Computed values

monazite-type LaVO₄ by DFT-r2SCAN -> ε_s 15
K5AuF8 (space group I-4) by DFT-r2SCAN -> E_hull 51 meV per atom, E_coh per atom 3.52 eV/atom, ρ 3.69 g/cm^3, DFT+SOC formation energy -2.473 eV/atom
Ru5PdGa6 (space group Immm) by DFT-r2SCAN -> bulk modulus 216 GPa
NbPd₅Al (space group P4/mmm) by DFT-r2SCAN -> density of electronic states at ε_F 0.25 per eV per atom
Sc₅Au₄Al (space group P4/mmm) by DFT-r2SCAN -> ρλ figure of merit along the worst transport axis 18.6 ×10⁻¹⁶ Ω m²
Ta₂PtS₇ (space group C2/m) by r2SCAN+rVV10 -> ρλ figure of merit along the worst transport axis 788 ×10⁻¹⁶ Ω m²
MgAgGa₄ (space group F4̄3m) by DFT-r2SCAN -> bare Drude plasma energy 9.57 eV, energy of the lowest-lying plasmon 13.18 eV, plasmonic quality factor −ε_1/ε_2 at 633 nm 1.9, opaque-surface solar absorptance α_sol 14 %, VLT (10 nm film) 18 %, average interband ε₂ between 800 and 2500 nm 44
Ag₂HgSiSeS₃ (space group Cm) by DFT-r2SCAN -> bulk modulus 54 GPa
Mg2SnS4 (space group Pnma), Mg on Sn's site by DD-RSH-CAM -> (3+/2+) level relative to the valence band maximum 0.29 eV, (3+/2+) level's depth below the conduction band minimum 3.59 eV, (2+/0) level relative to the valence band maximum 1.53 eV, (2+/0) level's depth below the conduction band minimum 2.35 eV, (0/2−) level relative to the valence band maximum 1.70 eV, (0/2−) level's depth below the conduction band minimum 2.19 eV
CePtAl₅ (space group P4/mmm) by DFT-r2SCAN -> minimum Pt–Al interatomic distance 2.57 Å, minimum Al–Al interatomic distance 2.76 Å, minimum Ce–Al interatomic distance 3.02 Å
CaSO₄ (space group P6₄22), p-type carriers by r2SCAN + SOC -> peak thermoelectric power factor per relaxation time at 300 K 6.4 ×10¹⁰ W/(m K² s), peak thermoelectric power factor per relaxation time at 600 K 9.6 ×10¹⁰ W/(m K² s), peak thermoelectric power factor per relaxation time at 900 K 11 ×10¹⁰ W/(m K² s)
TaPt8Zn2 (space group C2/m) by DFT-r2SCAN -> mean atomic volume 15 Å³/atom
Fe7Al (space group I4/mmm) by DFT-r2SCAN -> shear elastic modulus 69 GPa
In₂Al₃P₄Sb (space group Imm2), at the lattice parameters of In₂Al₃As₄Sb by PET-OMat-S (machine-learned potential) -> bulk modulus 40 GPa
orthorhombic Cu₂GeSe₃ by r2SCAN + SOC (remark: The undoped crystal's own electrons and holes change the coefficient by 10 μV/K or more up to 10²¹ per cm³ at 300 K, up to 10²¹ at 600 K and up to 10²¹ at 900 K, and the second set's often at heavier doping and lower temperature too. Those values, of which some even have their sign reversed, hang on the overlap, and on giving electrons and holes the same relaxation time. r2SCAN can close a real gap) -> S (undoped, τ ∝ 1/DOS, 300 K) -21 uV/K, S (undoped, τ ∝ 1/DOS, 600 K) -37 uV/K, S (undoped, τ ∝ 1/DOS, 900 K) -44 uV/K
cubic ZnIn₂S₄ (space group Fd3̄m), Ni_{Zn}, at the chemical potential limit most favorable to the defect by r2SCAN with HSE06 band edges -> ΔE_f(q = -2) with the Fermi energy at the VBM 5.06 eV
Y₂ScGa (space group P4/mmm) by DFT-r2SCAN -> yttrium electric field gradient (V_zz) -0.35 ×10²¹ V/m², η of the EFG at Y 0.00, scandium electric field gradient (V_zz) 0.57 ×10²¹ V/m², η of the EFG at Sc 0.00, magnitude of C_Q(Sc) 3.05 MHz, highest NQR transition frequency for Sc 0.654 MHz
BaSr₃Ir(100) (space group P2₁), top layer Sr, then Ba by r2SCAN+rVV10 -> scalar surface stress ½ Tr f (positive if tensile) 0.4 N/m
K₂(HCO₃)F·H₂O (space group P2₁/m), p-type carriers by HSE06 + SOC (remark: The holes are so heavy that they may hop rather than move in bands, which the calculation assumes) -> peak thermoelectric power factor per relaxation time at 300 K 9.3 ×10¹⁰ W/(m K² s), peak thermoelectric power factor per relaxation time at 600 K 7.0 ×10¹⁰ W/(m K² s), peak thermoelectric power factor per relaxation time at 900 K 5.2 ×10¹⁰ W/(m K² s)
Li₂LaPuSe₄ (space group P2/m) by r2SCAN+rVV10 -> average Bader volume of Li 4.2 Å³, average Bader volume of La 21.4 Å³, average Bader volume of Pu 21.4 Å³, average Bader volume of Se 36.8 Å³
LaZrN2 (space group Fd-3m) by r2SCAN, for the best-conducting or the mean polarisation -> energy ħω_pl of the lowest plasma resonance (highest-conductivity or mean polarisation) 2.08 eV
TiNbVAl (space group F4̄3m) by DFT-r2SCAN (remark: may be wrong, to judge by measurements) -> site-averaged V spin moment m_s in atom-centred spheres 2.10 μB
LaMgRu (space group Cmce) by DFT-r2SCAN -> lanthanum 5d density of states at the Fermi energy per eV per lanthanum atom 0.84, lanthanum 4f density of states at the Fermi energy per eV per lanthanum atom 0.081, ruthenium 4d density of states at the Fermi energy per eV per ruthenium atom 0.41
La3GaAl3 (space group C2/m) by DFT-r2SCAN -> average Bader volume of La 26.7 Å³, average Bader volume of Ga 28.1 Å³, average Bader volume of Al 26.5 Å³
Nb₂MoO₈ (space group Cmm2), at 7.5 GPa by DFT-HSE06 -> computed minimum direct energy gap 2.970 eV, harmonic mean of the directional hole effective masses 2.109 mₑ
PrNi3 (space group R-3m) by DFT-r2SCAN -> total magnetic moment μ_tot excluding 4f electrons 0.53 μB per formula unit, magnetic polarization J with 4f moments omitted 0.10 T, P(E_F) in % without 4f magnetic moments -39
In3PAs2 (space group I-4m2), (100) surface, 4.3 Å film by PET-MAD-S 1.6+D3(BJ) (machine-learned potential) -> surface energy γ 0.6 J m⁻²
CsYbGeTe₃ (space group Cmcm) by r2SCAN+rVV10 -> magnetic moment 0.1 μ_B/atom
BiO₂ (space group P2/c) by DFT-r2SCAN -> mean atomic volume 15 Å³/atom; vs expt.: BiO2 (P21/m): volume = 23.80 Å³/atom (298 K, diffraction)
Ba3Si2B6O16 (space group P-1), holes by HSE06 + SOC (remark: The holes are so heavy that they may hop rather than move in bands, which the calculation assumes) -> peak thermoelectric power factor per relaxation time at 300 K 6.2 ×10¹⁰ W/(m K² s), peak thermoelectric power factor per relaxation time at 600 K 7.0 ×10¹⁰ W/(m K² s), peak thermoelectric power factor per relaxation time at 900 K 6.4 ×10¹⁰ W/(m K² s)
Ba₂Au₇Ga₂ (space group C2/m) by DFT-r2SCAN -> mean Bader effective charge Q_B of Ba 1.42 e, mean Bader effective charge Q_B of Au -0.58 e, mean Bader effective charge Q_B of Ga 0.61 e
trigonal SnS₂ (0001)/InSe (0001) (P6̄m2) interface by r2SCAN+rVV10 -> work of separation W_sep 0.219 J m⁻², shortest interfacial contact distance 3.56 Å, interfacial dipole energy -0.0329 eV